Ti₂PtTe₆ (P3̄1m, trigonal); HSE06; calculated band gap with SOC: 0.00 eV
Cu₂SrTl₂F₇ (I4/mmm, tetragonal); r2SCAN; calculated band gap with SOC: 0.00 eV
CuGaTe₁.₇₉₂S₀.₂₀₈ (I4̄2d, tetragonal), random mixed crystal; HSE06; calculated band gap with SOC: 1.16 eV; calculated band-gap bowing: 1.94 eV; bowing parameter with spin-orbit coupling: 1.73 eV
Al₈Mo₂W (C2/m, monoclinic); r2SCAN; calculated band gap with SOC: 0.00 eV
CuPtPd (I4mm, tetragonal); r2SCAN; calculated band gap with SOC: 0.00 eV
Sn₄Te₃Se (P2/c, monoclinic); HSE06; calculated band gap with SOC: 0.14 eV
LiNb₀.₇₅Ta₀.₂₅O₃ (R3c, rhombohedral), random mixed crystal; HSE06; calculated band gap with SOC: 5.02 eV; calculated Eg^dir: 5.11 eV; calculated band-gap bowing: 0.58 eV; bowing parameter with spin-orbit coupling: 0.49 eV [experiment: undoped LiNb0.75Ta0.25O3 (alloy, R3c): band gap = 4.1 eV (diffuse reflectance)]
Sc₂Te₁.₅S₁.₅ (Fddd, orthorhombic), random mixed crystal; HSE06; calculated band gap with SOC: 0.69 eV; calculated Eg^dir: 0.92 eV; calculated band-gap bowing: 1.45 eV; bowing parameter with spin-orbit coupling: 1.59 eV
AlZnCu₂Te₄ (I4̄2m, tetragonal); r2SCAN+rVV10; calculated band gap with SOC: 0.00 eV
Ga₂Ta₂Hf (P4/mbm, tetragonal); r2SCAN; calculated band gap with SOC: 0.00 eV
AuAg₂Ca (P2₁/c, monoclinic); r2SCAN; calculated band gap with SOC: 0.00 eV
YZrTaN3 (P21/m); HSE06; calculated band gap with SOC: 0.00 eV
Pt₃Pd₃Rh₂ (Immm, orthorhombic); r2SCAN; calculated band gap with SOC: 0.00 eV
Au₂Nb₄Ta₅ (P1̄, triclinic); r2SCAN; calculated band gap with SOC: 0.00 eV
Au₆Zr₅Sc (Cm, monoclinic); r2SCAN; calculated band gap with SOC: 0.00 eV
SnPt₆Ba₂B (R3̄m, rhombohedral); r2SCAN; calculated band gap with SOC: 0.00 eV
Hf2VTe6 (C2/m); r2SCAN+rVV10; calculated band gap with SOC: 0.00 eV
Sn₂AgGeTe₄ (P2/m, monoclinic); r2SCAN+rVV10; calculated band gap with SOC: 0.00 eV
Sn₂TiCuSe₅ (Cmc2₁, orthorhombic); r2SCAN+rVV10; calculated band gap with SOC: 0.00 eV
TaNiSe5 (Cmcm); r2SCAN+rVV10; calculated band gap with SOC: 0.00 eV
OsHfP (P6̄2m, hexagonal); r2SCAN; calculated band gap with SOC: 0.00 eV [experiment: band gap = 0 eV (a metal, no gap)]
Cs3NaHg2F9 (P-3m1); r2SCAN; calculated band gap with SOC: 0.00 eV
Sn₃La₄Sr₂O₂ (I4/mmm, tetragonal); HSE06; calculated band gap with SOC: 0.00 eV
LaPt2Ga (Pnma); r2SCAN; calculated band gap with SOC: 0.00 eV